With GGA-PBEsol, we obtain for Cd₃Mn₃O₈ in C2/m, #12 (-0.75% uniaxial strain along [010]) a calculated band-gap energy of 0.00 eV. With r²SCAN, we obtain for rock-salt ZrC (+1.5% uniaxial strain along [110]) a calculated band-gap energy of 0.00 eV. With HSE, we obtain for Mg₄CaGeAs₂ in P3̄m1, #164 a calculated band-gap energy of 1.14 eV. Calculations on Al₃PAs₂ in P3m1, #156 (at 2 GPa) with PBE0 yield a calculated band-gap energy of 2.75 eV. Calculations on Nb₂BaNa₂O₇ in I4/mmm, #139 with HSE yield a calculated band-gap energy of 2.83 eV. With G0W0 with spin-orbit coupling, we obtain for BaH2 in P63/mmc a calculated band-gap energy of 3.59 eV. With HSE, we obtain for Y₂AgLiS₄ in R3̄m, #166 a calculated band-gap energy of 2.94 eV. Calculations on ScGaN2 in P3m1 (-3% biaxial strain in the (0001) plane) with HSE yield a calculated band-gap energy of 3.76 eV. Calculations on B19 WIr in Pmma (+0.75% biaxial strain in the (001) plane) with LDA yield a calculated band-gap energy of 0.00 eV. Calculations on cubic diamond (C) (+1.6% biaxial strain in the (001) plane) with SCC-DFTB (tight binding) yield a calculated band-gap energy of 6.26 eV. When unstrained C (diamond, Fd-3m) is measured, the band gap is 5.4 eV (298 K). With revTPSS, we obtain for Zn₂SrSb₂ in P3̄m1, #164 a calculated band-gap energy of 0.00 eV. As measured, it has a band gap of 0.27 eV (polycrystal, thermal gap from the Seebeck maximum). Calculations on BaY2ThO6 in P-3m1 with HSE yield a calculated band-gap energy of 4.70 eV. Calculations on HgPbNa₂Te₄ in I4̄2m, #121 with r²SCAN yield a calculated band-gap energy of 0.00 eV. With B3PW91, we obtain for Sn2GeSi in P-4m2 a calculated band-gap energy of 1.00 eV. Calculations on NbCu₃Se₂S₂ in F4̄3m, #216 with HSE yield a calculated band-gap energy of 2.34 eV. Calculations on ordered W₀.₇₅Mo₀.₂₅SeTe in Pmm2, #25 (-2% uniaxial strain along [001]) with optB88-vdW yield a calculated band-gap energy of 0.69 eV.